Calculated properties

Al4Pd2La3 in C2/m, No. 12 by r2SCAN (remark: metallic, and in good metals electrons carry most of the heat) → ratio of bulk modulus to shear modulus 1.95, longitudinal sound velocity vL 4.53 km/s, transverse acoustic velocity 2.50 km/s, average elastic wave velocity vm 2.79 km/s, Debye temp. 290 K, minimum lattice thermal conductivity κ_min 0.65 W m⁻¹ K⁻¹
Cu5Ge2 in R-3m, No. 166 by r2SCAN (remark: metallic, and in good metals electrons carry most of the heat) → ratio of bulk modulus to shear modulus 6.67, longitudinal sound velocity vL 4.29 km/s, transverse acoustic velocity 1.52 km/s, average elastic wave velocity vm 1.73 km/s, Debye temp. 216 K, minimum lattice thermal conductivity κ_min 0.72 W m⁻¹ K⁻¹
AlCo4CuSe8 in F-43m, No. 216 by r2SCAN → ratio of bulk modulus to shear modulus 1.94, longitudinal sound velocity vL 5.15 km/s, transverse acoustic velocity 2.85 km/s, average elastic wave velocity vm 3.17 km/s, Debye temp. 359 K, minimum lattice thermal conductivity κ_min 0.87 W m⁻¹ K⁻¹
Pd2CoFe in P4/mmm, No. 123 by r2SCAN (remark: metallic, and in good metals electrons carry most of the heat) → ratio of bulk modulus to shear modulus 2.61, longitudinal sound velocity vL 5.19 km/s, transverse acoustic velocity 2.62 km/s, average elastic wave velocity vm 2.93 km/s, Debye temp. 367 K, minimum lattice thermal conductivity κ_min 1.0 W m⁻¹ K⁻¹
TiTaCu2Si4 in P4mm by r2SCAN (remark: metallic, and in good metals electrons carry most of the heat) → ratio of bulk modulus to shear modulus 1.43, longitudinal sound velocity vL 6.65 km/s, transverse acoustic velocity 4.00 km/s, average elastic wave velocity vm 4.42 km/s, Debye temp. 550 K, minimum lattice thermal conductivity κ_min 1.4 W m⁻¹ K⁻¹
In3VTi4 in P4/mmm, No. 123 by r2SCAN (remark: metallic, and in good metals electrons carry most of the heat) → ratio of bulk modulus to shear modulus 2.05, longitudinal sound velocity vL 5.18 km/s, transverse acoustic velocity 2.81 km/s, average elastic wave velocity vm 3.14 km/s, Debye temp. 356 K, minimum lattice thermal conductivity κ_min 0.87 W m⁻¹ K⁻¹
FeSmB4 in Pbam, No. 55 by r2SCAN (remark: metallic, and in good metals electrons carry most of the heat) → ratio of bulk modulus to shear modulus 1.07, longitudinal sound velocity vL 7.85 km/s, transverse acoustic velocity 5.06 km/s, average elastic wave velocity vm 5.55 km/s, Debye temp. 767 K, minimum lattice thermal conductivity κ_min 2.2 W m⁻¹ K⁻¹
Co3TeO8 in P63mc, No. 186 by r²SCAN+U → ratio of bulk modulus to shear modulus 1.65, longitudinal sound velocity vL 6.81 km/s, transverse acoustic velocity 3.94 km/s, average elastic wave velocity vm 4.38 km/s, Debye temp. 601 K, minimum lattice thermal conductivity κ_min 1.7 W m⁻¹ K⁻¹
ZnRb2H4 in Pnma, No. 62 by r2SCAN → ratio of bulk modulus to shear modulus 1.50, longitudinal sound velocity vL 3.22 km/s, transverse acoustic velocity 1.92 km/s, average elastic wave velocity vm 2.12 km/s, Debye temp. 239 K, minimum lattice thermal conductivity κ_min 0.56 W m⁻¹ K⁻¹
Cu2SiS3 in Fdd2, No. 43 by r2SCAN → ratio of bulk modulus to shear modulus 2.27, longitudinal sound velocity vL 5.92 km/s, transverse acoustic velocity 3.12 km/s, average elastic wave velocity vm 3.49 km/s, Debye temp. 400 K, minimum lattice thermal conductivity κ_min 1.0 W m⁻¹ K⁻¹
NbHf2ScN4 in P2/m, No. 10 by r2SCAN (remark: metallic, and in good metals electrons carry most of the heat) → ratio of bulk modulus to shear modulus 1.61, longitudinal sound velocity vL 6.95 km/s, transverse acoustic velocity 4.05 km/s, average elastic wave velocity vm 4.50 km/s, Debye temp. 597 K, minimum lattice thermal conductivity κ_min 1.7 W m⁻¹ K⁻¹
Zr5Ga6 in Cmmm by r2SCAN (remark: metallic, and in good metals electrons carry most of the heat) → ratio of bulk modulus to shear modulus 1.59, longitudinal sound velocity vL 5.63 km/s, transverse acoustic velocity 3.29 km/s, average elastic wave velocity vm 3.65 km/s, Debye temp. 408 K, minimum lattice thermal conductivity κ_min 0.96 W m⁻¹ K⁻¹
SrAu11Ga in C2/m by r2SCAN (remark: metallic, and in good metals electrons carry most of the heat) → ratio of bulk modulus to shear modulus 6.14, longitudinal sound velocity vL 2.99 km/s, transverse acoustic velocity 1.09 km/s, average elastic wave velocity vm 1.24 km/s, Debye temp. 138 K, minimum lattice thermal conductivity κ_min 0.40 W m⁻¹ K⁻¹
Ru2IrGa4 in I4/mmm by r2SCAN (remark: metallic, and in good metals electrons carry most of the heat) → ratio of bulk modulus to shear modulus 1.98, longitudinal sound velocity vL 5.53 km/s, transverse acoustic velocity 3.03 km/s, average elastic wave velocity vm 3.38 km/s, Debye temp. 409 K, minimum lattice thermal conductivity κ_min 1.1 W m⁻¹ K⁻¹
Y3Ru3Zn in Cmcm by r2SCAN (remark: metallic, and in good metals electrons carry most of the heat) → ratio of bulk modulus to shear modulus 3.43, longitudinal sound velocity vL 4.42 km/s, transverse acoustic velocity 2.03 km/s, average elastic wave velocity vm 2.28 km/s, Debye temp. 248 K, minimum lattice thermal conductivity κ_min 0.63 W m⁻¹ K⁻¹
lanarkite-type lead oxymolybdate by r2SCAN → ratio of bulk modulus to shear modulus 2.17, longitudinal sound velocity vL 2.84 km/s, transverse acoustic velocity 1.52 km/s, average elastic wave velocity vm 1.69 km/s, Debye temp. 194 K, minimum lattice thermal conductivity κ_min 0.49 W m⁻¹ K⁻¹
PtCdSr3O6 in R-3c, No. 167 by r2SCAN → ratio of bulk modulus to shear modulus 1.93, longitudinal sound velocity vL 5.26 km/s, transverse acoustic velocity 2.91 km/s, average elastic wave velocity vm 3.25 km/s, Debye temp. 399 K, minimum lattice thermal conductivity κ_min 1.1 W m⁻¹ K⁻¹
C8H6Cl2HgN4 in P2/c, No. 13 by r²SCAN+rVV10 → ratio of bulk modulus to shear modulus 3.00, longitudinal sound velocity vL 3.13 km/s, transverse acoustic velocity 1.50 km/s, average elastic wave velocity vm 1.69 km/s, Debye temp. 222 K, minimum lattice thermal conductivity κ_min 0.67 W m⁻¹ K⁻¹
Ni2Sr3O6 in R-3c, No. 167 by r²SCAN+U → ratio of bulk modulus to shear modulus 1.77, longitudinal sound velocity vL 6.31 km/s, transverse acoustic velocity 3.58 km/s, average elastic wave velocity vm 3.98 km/s, Debye temp. 507 K, minimum lattice thermal conductivity κ_min 1.4 W m⁻¹ K⁻¹
ZnCd2Te3 in Cc, No. 9 by r²SCAN+rVV10 → ratio of bulk modulus to shear modulus 2.73, longitudinal sound velocity vL 3.43 km/s, transverse acoustic velocity 1.70 km/s, average elastic wave velocity vm 1.91 km/s, Debye temp. 178 K, minimum lattice thermal conductivity κ_min 0.37 W m⁻¹ K⁻¹
Ti2CuAu in P4mm by r2SCAN (remark: metallic, and in good metals electrons carry most of the heat) → ratio of bulk modulus to shear modulus 2.18, longitudinal sound velocity vL 5.07 km/s, transverse acoustic velocity 2.70 km/s, average elastic wave velocity vm 3.02 km/s, Debye temp. 361 K, minimum lattice thermal conductivity κ_min 0.94 W m⁻¹ K⁻¹
Ca2BaGe4 in Immm, No. 71 by r2SCAN (remark: metallic, and in good metals electrons carry most of the heat) → ratio of bulk modulus to shear modulus 1.46, longitudinal sound velocity vL 4.38 km/s, transverse acoustic velocity 2.62 km/s, average elastic wave velocity vm 2.90 km/s, Debye temp. 290 K, minimum lattice thermal conductivity κ_min 0.61 W m⁻¹ K⁻¹
C14 Laves phase Mn2Th by r2SCAN (remark: metallic, and in good metals electrons carry most of the heat) → ratio of bulk modulus to shear modulus 1.24, longitudinal sound velocity vL 3.69 km/s, transverse acoustic velocity 2.30 km/s, average elastic wave velocity vm 2.54 km/s, Debye temp. 276 K, minimum lattice thermal conductivity κ_min 0.62 W m⁻¹ K⁻¹
RuCuCa2O6 in P21/c, No. 14 by r2SCAN → ratio of bulk modulus to shear modulus 2.22, longitudinal sound velocity vL 7.17 km/s, transverse acoustic velocity 3.81 km/s, average elastic wave velocity vm 4.25 km/s, Debye temp. 568 K, minimum lattice thermal conductivity κ_min 1.7 W m⁻¹ K⁻¹
AlZnON in Pca21, No. 29 by r2SCAN → ratio of bulk modulus to shear modulus 2.25, longitudinal sound velocity vL 7.20 km/s, transverse acoustic velocity 3.80 km/s, average elastic wave velocity vm 4.25 km/s, Debye temp. 553 K, minimum lattice thermal conductivity κ_min 1.6 W m⁻¹ K⁻¹
Ga2MgY in P4/mmm, No. 123 by r2SCAN (remark: metallic, and in good metals electrons carry most of the heat) → ratio of bulk modulus to shear modulus 1.23, longitudinal sound velocity vL 5.16 km/s, transverse acoustic velocity 3.22 km/s, average elastic wave velocity vm 3.55 km/s, Debye temp. 388 K, minimum lattice thermal conductivity κ_min 0.87 W m⁻¹ K⁻¹
PtTeSe4 in C2/m, No. 12 by r²SCAN+rVV10 → ratio of bulk modulus to shear modulus 2.17, longitudinal sound velocity vL 2.83 km/s, transverse acoustic velocity 1.51 km/s, average elastic wave velocity vm 1.69 km/s, Debye temp. 172 K, minimum lattice thermal conductivity κ_min 0.38 W m⁻¹ K⁻¹
Ti3WIr2 in Cmmm by r2SCAN (remark: metallic, and in good metals electrons carry most of the heat) → ratio of bulk modulus to shear modulus 2.20, longitudinal sound velocity vL 5.35 km/s, transverse acoustic velocity 2.84 km/s, average elastic wave velocity vm 3.18 km/s, Debye temp. 383 K, minimum lattice thermal conductivity κ_min 1.0 W m⁻¹ K⁻¹
Sc3YAs4 in Cmmm, No. 65 by r2SCAN (remark: metallic, and in good metals electrons carry most of the heat) → ratio of bulk modulus to shear modulus 1.49, longitudinal sound velocity vL 5.77 km/s, transverse acoustic velocity 3.44 km/s, average elastic wave velocity vm 3.81 km/s, Debye temp. 407 K, minimum lattice thermal conductivity κ_min 0.91 W m⁻¹ K⁻¹
NiAu2(CN)8·8H2O in P-1 by r²SCAN+rVV10 → ratio of bulk modulus to shear modulus 2.44, longitudinal sound velocity vL 3.51 km/s, transverse acoustic velocity 1.81 km/s, average elastic wave velocity vm 2.03 km/s, Debye temp. 266 K, minimum lattice thermal conductivity κ_min 0.77 W m⁻¹ K⁻¹
PdTe in Fm-3m by r2SCAN (remark: metallic, and in good metals electrons carry most of the heat) → ratio of bulk modulus to shear modulus 3.94, longitudinal sound velocity vL 3.90 km/s, transverse acoustic velocity 1.70 km/s, average elastic wave velocity vm 1.92 km/s, Debye temp. 205 K, minimum lattice thermal conductivity κ_min 0.52 W m⁻¹ K⁻¹ [expt.: PdTe (NiAs-type hexagonal, P63/mmc): Debye temperature 213 K (single crystal, calorimetric, low-temperature specific heat)]
BaPt3In4 in P4/mmm by r2SCAN (remark: metallic, and in good metals electrons carry most of the heat) → ratio of bulk modulus to shear modulus 3.56, longitudinal sound velocity vL 3.44 km/s, transverse acoustic velocity 1.56 km/s, average elastic wave velocity vm 1.76 km/s, Debye temp. 183 K, minimum lattice thermal conductivity κ_min 0.45 W m⁻¹ K⁻¹